Simulation summary

When Tl<sub>2</sub>AgF<sub>8</sub> in C2/m is calculated with DFT (r2SCAN), the mean spins with what they induce (Ag) is 1 μB.

We ran r2SCAN+rVV10 on I4/mmm TiH2(101) on Pm-3m LuMg(100) and found that its work of separation is 2.10 J/m², its shortest distance across is 2.18 Å and its contact potential is 0.959 eV.

When Pt<sub>5</sub>Ni in Cmmm is calculated with DFT-PBEsol, the density of states within about 0.2 eV of the Fermi level is 1.651 states/eV per atom, the spin polarisation near the Fermi level is -28.15 % and the largest spin moment on one atom is 0.679 μB.

When free carriers (electrons) in Na<sub>3</sub>POS<sub>3</sub> (sodium trithiophosphate) in Cmc2<sub>1</sub> is calculated with HSE06+SOC, the highest power factor over relaxation time (300 K) is 5.3 ×10¹⁰ W/(m K² s), the highest power factor over relaxation time (600 K) is 16 ×10¹⁰ W/(m K² s) and the highest power factor over relaxation time (900 K) is 28 ×10¹⁰ W/(m K² s).

We ran r2SCAN with HSE06 band edges on carbon replacing phosphorus (C<sub>P</sub>) in KSi<sub>2</sub>P<sub>3</sub> in C2/c (site (0.15, 0.32, 0.82), multiplicity 8, Wyckoff letter f) (remark: further charges may be stable) and found that its emission width at 300 K (electron capture at charge 0) is 0.36 eV.

We ran DFT (r2SCAN) on FrCr3Se3 in P63/m and found that its mean spins with what they induce (Cr) is 3.51 μB.

We ran hybrid DFT (HSE06) on Ca<sub>6</sub>NAsBi<sub>2</sub> in Fm-3m and found that its calculated band gap is 0.9 eV.

We ran DFT (r2SCAN) on TiZn<sub>13</sub> in C2/m and found that its calculated band gap is 0.0 eV.

When ordered CoPTe<sub>0.25</sub>Se<sub>0.75</sub> in Pc is calculated with SevenNet-0 (machine-learned potential), the bulk modulus is 116 GPa.

We ran r2SCAN+rVV10 with HSE06 band edges on orthorhombic Ti<sub>2</sub>Se(100)/tetragonal HgCdTe<sub>2</sub>(100) [zincblende (110)] (remark: this method failed a lab check: a barrier's change between two metals on one substrate) and found that its electron barrier is -0.431 eV and its hole barrier is 0.864 eV.

We ran DFT (r2SCAN) on Cs<sub>2</sub>NaAuF<sub>6</sub> in I4/mmm and found that its calculated least direct gap with spin-orbit coupling is 1.83 eV.

We ran PET-OMat-S (machine-learned potential) on ordered PbGe<sub>0.25</sub>Si<sub>1.75</sub> in P3m1 and found that its bulk modulus is 45 GPa.

When free carriers (electrons) in AgMg<sub>2</sub>GaTe<sub>4</sub> in I-42m is calculated with HSE06+SOC, the highest power factor over relaxation time (300 K) is 5.4 ×10¹⁰ W/(m K² s), the highest power factor over relaxation time (600 K) is 16 ×10¹⁰ W/(m K² s) and the highest power factor over relaxation time (900 K) is 29 ×10¹⁰ W/(m K² s).

We ran DFT (r2SCAN) on NaMn<sub>5</sub>Se<sub>8</sub> in Cm and found that its nearest neighbours (Mn–Se) is 2.50 Å and its nearest neighbours (Na–Se) is 3.22 Å.

We ran DFT (r2SCAN) on CsTc(SO<sub>4</sub>)<sub>2</sub> in P-3 and found that its magnetic moment is 0.2 μB per atom.

We ran rev-vdW-DF2 on Ca<sub>7</sub>LaN<sub>3</sub> in P3m1 and found that its density is 2.67 g/cm³, its energy above competing phases is 39 meV/atom and its states at Fermi level is 0.47 per eV per atom.

When HfZrNiSi2 in C2/m is calculated with DFT (r2SCAN), the states at the Fermi level per eV per atom of its element (Hf 5d) is 0.88, the states at the Fermi level per eV per atom of its element (Zr 4d) is 1.07, the states at the Fermi level per eV per atom of its element (Ni 3d) is 0.51 and the states at the Fermi level per eV per atom of its element (Si 3p) is 0.16.

We ran DFT (r2SCAN) on Sr3CaCl4F4 in P4mm and found that its mean Bader basin volume (Sr) is 16.6 Å³, its mean Bader basin volume (Ca) is 12.7 Å³, its mean Bader basin volume (Cl) is 28.5 Å³ and its mean Bader basin volume (F) is 13.3 Å³.

When Ba2CuTeO6 in I4/mmm is calculated with hybrid DFT (HSE06), the volume is 14 Å³ per atom. When Ba2CuTeO6 (I4/m) is measured, the volume is 13.50 Å³/atom (diffraction).

We ran r2SCAN+rVV10 on the (11-1) surface of Cs4P2Se9 in C2/c and found that its surface energy is 0.3 J/m².

When MgIn2O4 in Imma is calculated with DFT (r2SCAN), the lattice thermal conductivity along a at 300 K by the Boltzmann equation in r2SCAN is 19.26 W/(m K), the lattice thermal conductivity along b at 300 K by the Boltzmann equation in r2SCAN is 21.55 W/(m K), the lattice thermal conductivity along c at 300 K by the Boltzmann equation in r2SCAN is 18.14 W/(m K), the free path beyond which half of the heat is carried at 300 K by the Boltzmann equation in r2SCAN is 161.6 nm, the mean lattice thermal conductivity with one isotope of each element at 300 K by the Boltzmann equation in r2SCAN is 19.73 W/(m K) and the share of the heat-carrying phonons' scattering that is by four-phonon collisions at 300 K by the Boltzmann equation in r2SCAN is 3.4 %.

We ran MS0 on Cd<sub>2</sub>Al<sub>8</sub>As<sub>7</sub>PS<sub>2</sub> in Pm and found that its electron effective mass is 0.35 electron masses.

When KYP<sub>4</sub>O<sub>12</sub> (potassium yttrium polyphosphate) in P2<sub>1</sub> is calculated with DFT (r2SCAN) (remark: signs depend on the cell's orientation), the piezoelectric strain coefficient (d34) is -3.4 pC/N and the piezoelectric strain coefficient (d36) is -2.0 pC/N.

When KAsS2 in P-3m1 is calculated with hybrid DFT (HSE06) (remark: without LO-TO splitting), the highest zone-center phonon is 289 cm⁻¹.